antifluorite K₂Te(110)/tetragonal CuGaSe₂(110) heterojunction; r²SCAN+rVV10 with HSE06 band edges; barrier height for holes going from the film to the substrate -1.09 eV; barrier height for electrons going from the substrate to the film 0.331 eV
V₅W₂Al (I4/mmm); r2SCAN meta-GGA; per-atom electron population of the occupied V(3d) states 3.9; DOS-weighted average of E − EF over occupied V 3d states -1.49 eV; per-atom electron population of the occupied W(5d) states 5.1; DOS-weighted average of E − EF over occupied W 5d states -2.22 eV; per-atom electron population of the occupied Al(3p) states 2.7; DOS-weighted average of E − EF over occupied Al 3p states -2.76 eV
La₂MgZnSe₅ (Cmc2₁); r2SCAN meta-GGA; G 33.6 GPa; E 85.9 GPa; Poisson's ratio σ 0.28; density ρ 5.75 g/cm3; B 64.7 GPa; universal elastic anisotropy index 0.12
F-43m GaAs(111)B on F-43m CdS(111)A, fit 3; r²SCAN+rVV10 (remark: not checked against measurements); barrier height for holes going from the film to the substrate 1.50 eV; barrier height for electrons going from the substrate to the film 0.90 eV
α-BiB₃O₆ (C2); r²SCANh; V/N 11.3 A^3/atom; vs experiment: volume 11.13 Å³/atom (diffraction)
Lu₃B₅O₁₂ (Pmna), silicon-on-boron substitution (Si_B), site 4h at 0 0.46 0.15, in the growth that favours it most; r²SCAN with HSE06 band edges (remark: further charges may be stable); formation energy (charge +1, Fermi level at VBM) -3.40 eV
Ba₂Y₃Se₆ (C2/m); r²SCAN+rVV10; density of states at the Fermi energy 0.27 per eV per atom
K2NiF4-type Ca₂GeO₄, +1.5% biaxial strain in the (100) plane; SCAN; strong-absorption onset (α = 10 μm⁻¹) 5.007 eV; reflectance at 589 nm 10.58 %; index of refraction at 589 nm 1.964; k (589 nm) 0.000; index of refraction at 193 nm 2.565; k (193 nm) 0.450
La₈As₄PS₃ (R3̄m); r²SCAN+rVV10; density of states at the Fermi energy 0.34 per eV per atom
GaCrSnO₆ (P4₂nm); r²SCAN+U; total magnetic moment per atom 0.11 μB per atom
Hg2CdTe3 (Cc); r²SCAN+rVV10; mean Bader atomic volume of mercury 29.9 Å³; mean Bader atomic volume of cadmium 24.8 Å³; mean Bader atomic volume of tellurium 41.2 Å³
Y4Hf3O12 (P-1), N on O's site, site 2i at 0.48 0.12 0.41, in the growth that favours it most; r²SCAN with HSE06 band edges; formation energy (charge +3, Fermi level at VBM) -2.66 eV; formation energy (charge +2, Fermi level at VBM) -1.70 eV; formation energy (charge -1, Fermi level at VBM) 4.20 eV